[r2SCAN] chalcopyrite CuGaSe2 (space group I-42d), +1.6% biaxial strain in the (110) plane: theoretical lowest direct bandgap = 0.478 eV [measured: unstrained CuGaSe2 (chalcopyrite, I-42d): band gap = 1.68 eV (300 K)]
[HISS] Mo3WO12 (space group Cm, No. 8), -1.2% (001) biaxial strain: theoretical lowest direct bandgap = 2.668 eV
[HSE06+D3] SiCl3 (space group R-3, No. 148): theoretical lowest direct bandgap = 6.577 eV, hole effective mass m_h* harmonically averaged over directions = 2.419 m0
[HSE06] Ga2Al2PSb2As (space group C2, No. 5): theoretical lowest direct bandgap = 1.648 eV
[HSE06] TiSi4C5 (space group P3m1, No. 156): theoretical lowest direct bandgap = 1.949 eV
[HSE06] K4IClBr2 (space group I-4): theoretical lowest direct bandgap = 4.911 eV
[HSEsol] Cu2O (space group Fd-3m): theoretical lowest direct bandgap = 2.637 eV [measured: Cu2O (cuprite, Pn-3m): band gap = 2.17 eV]
[revM06] BiGaO3 (space group Cm, No. 8): theoretical lowest direct bandgap = 6.050 eV
[HSE06] Ag2SO3 (space group P21/c), (001) surface, 14.1 Å film: theoretical lowest direct bandgap = 4.141 eV [measured: bulk Ag2SO3 (P21/c): optical gap = 3.31 eV (powder, UV-vis diffuse reflectance)]
[HSE06] wurtzite cadmium monoxide: theoretical lowest direct bandgap = 1.101 eV [measured: CdO (Fm-3m): smallest direct gap = 2.29 eV (polycrystal, optical, degenerate n-type, annealed at 1000 C, Burstein-shifted, photocurrent spectroscopy)]
[DD-RSH-CAM] FeC6Ge2N6 (space group P-3, No. 147), P = 1 GPa (remark: doubtful: the cells may differ in a second way, such as a distortion that only some of them made, so their differences needn't come from the stated change): theoretical lowest direct bandgap = 6.439 eV
[r2SCANh] CaHgBr2 (space group R-3m, No. 166), constrained to the CaHgI2 lattice: theoretical lowest direct bandgap = 4.750 eV
[DSH] MgZn2S3 (space group Cmc21): theoretical lowest direct bandgap = 4.579 eV
[LDA] chalcopyrite-type CuPN2, ε = +2.4% along [001], all other strain components zero: theoretical lowest direct bandgap = 2.171 eV
[HSE06] Li6YLuP4 (space group C2/m, No. 12): theoretical lowest direct bandgap = 0.801 eV, hole effective mass m_h* harmonically averaged over directions = 0.311 m0
[DD-r2SCANH+SOC] Sr2CdBi2 (space group Cmc21, No. 36): theoretical lowest direct bandgap = 0.181 eV
[HSE06] CdZnTe2 (space group Pmn21, No. 31): theoretical lowest direct bandgap = 1.764 eV
[HSE06] FrRb2TaO4 (space group I-42m, No. 121), biaxially strained by +2% in the (001) plane, cell otherwise fixed: theoretical lowest direct bandgap = 4.682 eV
[PBEsol+D3(BJ)-ATM] B3 magnesium telluride: theoretical lowest direct bandgap = 2.497 eV [measured: band gap = 3.5 eV (quoted in the Experimental column of Table 1)]
[PBEsol+D3(BJ)] Cs2Al2P2S (space group C2/m, No. 12), biaxially strained by +2% in the (001) plane, cell otherwise fixed: theoretical lowest direct bandgap = 1.972 eV
[B1WC] Cd2TeSO8 (space group P-4m2, No. 115): theoretical lowest direct bandgap = 3.797 eV
[HISS] Mg2Pb2SnS5 (space group R3m, No. 160), +1.2% [0001] uniaxial strain: theoretical lowest direct bandgap = 1.523 eV, energy relative to the unstrained structure = 0.877 meV/atom, uniaxial stress σ (positive in tension) = 1.053 GPa
[r2SCAN] Ba2AgSb (space group Fm-3m, No. 225), constrained to the Ca2AgSb lattice: theoretical lowest direct bandgap = 0.479 eV
[HSE06] MgPb2SSe2 (space group P3m1, No. 156): theoretical lowest direct bandgap = 1.201 eV